DFT (PBE) gives CaGeN2 [I-42d] a formation energy of -0.61 eV/atom.

r²SCAN+rVV10 gives Hg3Te2Se [Cc] a volume per atom of 32.7 Å³ per atom.

DFT-LDA gives the (100) surface of monoclinic MoNb2W2 [C2/m] (6.5 Å thick film) a DOS within ~0.2 eV of EF of 1.038 states/eV per atom.

r²SCAN+rVV10 predicts that Cs2CuGaCl6 [R3m] has a density ρ of 3.78 g/cm³ and an atomization energy per atom of 3.32 eV/atom.

HSE06 hybrid DFT predicts that cubic Ba2BiInO6 [Fm-3m] has a calculated direct band gap of 0.69 eV.

r²SCAN+rVV10 predicts that Pt6HgIn5 [Imm2] has a ħω_p (largest principal component) of 7.95 eV and a plasma frequency anisotropy (ωp,max − ωp,min) of 5.18 eV.

PBE+D3(BJ) gives an isolated sheet of monoclinic HfSSe3Zr [Pm] (layer number N = 1) a cleavage energy Ecl of 0.42 J/m2.

r2SCAN meta-GGA gives hexagonal AcO4P [P6_222] (temperature: 300) a four-phonon contribution to the total scattering rate of heat-carrying phonons at 300 K (BTE, r2SCAN) of 12 % and a phonon mean free path at 50% cumulative lattice thermal conductivity at 300 K (BTE, r2SCAN) of 34.0 nm.

DFT (PBEsol) predicts that the (110) surface of LiZnN [F-43m] (5.2 Å film) has an average distance from each atom to its closest neighbor of 2.034 Å, a film thickness (nucleus to nucleus) of 3.988 Å and a minimum distance between any two atoms of 1.960 Å.

PET-OMAD-S (machine-learned potential) predicts that zircon-type AsO4Sc (remark: without LO-TO splitting) has a highest phonon wavenumber at q = 0 (without LO–TO splitting) of 877 cm⁻¹.

DFT (PBE) gives wurtzite ZnS [P63mc] (at 16 GPa) a calculated Eg^dir of 2.946 eV. In experiments on ZnS (2H, P63mc) at ambient pressure, the band gap is 3.91 eV (2 K, gap at Gamma).

r2SCAN meta-GGA gives tetragonal CrInO6Te [P4_2nm] a density ρ of 6.34 g/cm³, an E_compound − E_competing phases of 40 meV/atom and an atomization energy per atom of 4.49 eV/atom.

MACE-MPA-0 (machine-learned potential) gives B1 SbSc (+1% equibiaxial strain in (110), other strain components zero) a lowest optical phonon frequency at Γ (imaginary shown as negative) of 182.6 cm⁻¹.

HSE06 hybrid DFT predicts that orthorhombic Cs2S2Zn [Ibam] has a calculated direct band gap of 3.76 eV.

DFT (PBE) predicts that tetragonal InN2Sc [P-4m2] has an elastic-constant Debye temperature TD of 400.6 K.

PBE+D3(BJ) gives orthorhombic Ag3Sb [Pmm2] a DOS within ~0.2 eV of EF of 0.275 states/eV per atom and a mean Fermi speed of 9.226 10⁵ m/s.

r2SCAN meta-GGA gives hexagonal MoN2Ta [P-6m2] a lowest optical phonon frequency at Γ (imaginary shown as negative) of 155.9 cm⁻¹.

DFT (PBE) predicts that tetragonal CSi3 [P-4m2] (remark: doubtful) has a DOS within ~0.2 eV of EF of 0.118 states/eV per atom.

MACE-MPA-0 (machine-learned potential) gives rhombohedral GeO6SiSn2 [R3] a lowest optical phonon frequency at Γ (imaginary shown as negative) of 101.4 cm⁻¹.

linear response in PBEsol predicts that hexagonal C2GeMoTi2 [P6_3/mmc] has a λ of 0.63.

HSE06 hybrid DFT gives rhombohedral C2HfSi [R3m] (-2.4% isotropic strain within the (0001) plane) a calculated Eg^dir of 1.989 eV.

DFT (PBE) predicts that tetragonal La5N10V4 [I4/mmm] has a volume per atom of 13.9 Å³ per atom.

HSE06 hybrid DFT gives hexagonal AsCsPb [P6_3mc] a calculated bandgap of 0.73 eV.

evGW0 predicts that double perovskite AgBr6Cs2In [Fm-3m] has a calculated bandgap of 1.74 eV. Measurements on it find an optical gap of 2.36 eV (powder, diffuse reflectance).

r2SCAN meta-GGA predicts that SrSi2S5 [I-42d] has a density ρ of 2.65 g/cm³ and an atomization energy per atom of 4.47 eV/atom.

HSE06@PBE predicts that orthorhombic BeF4Pb [Pnma] (at 0.5 gigapascals) has a calculated Eg^dir of 6.620 eV.

r²SCAN, of the electrons alone, at long wavelengths predicts that orthorhombic As2Ca2Cd [Cmc2_1] has a refractive index (RI) of 3.032 and a n_max − n_min of 0.087.

PBEsol on HSE06 bands + SOC predicts that tetragonal BPS4 [I-4] has a directionally averaged electron mobility at 300 K of 27.07 cm²/Vs, an electron mobility perpendicular to the c axis at 300 K of 20.95 cm²/Vs, a c-axis component of the electron mobility tensor at 300 K of 39.30 cm²/Vs, an orientation-averaged mobility of holes at 300 K of 180.8 cm²/Vs, a μh in the basal plane at 300 K of 163.3 cm²/Vs and a mobility of holes in the c direction at 300 K of 215.8 cm²/Vs.

r2SCAN meta-GGA gives hexagonal Li3NbO3 [P-6m2] a net magnetization of 0.00 μB per atom.

DFT (PBEsol) predicts that half-Heusler FeNbSb has an incompressibility of 184 GPa.

DFT (PBE) gives calcite CaCO3 [R-3c] (at 5 GPa) an electron band mass of 1.91 m₀.

r²SCAN+U gives monoclinic LiMnO7P2 [C2] a net magnetization of 0.00 μB per atom.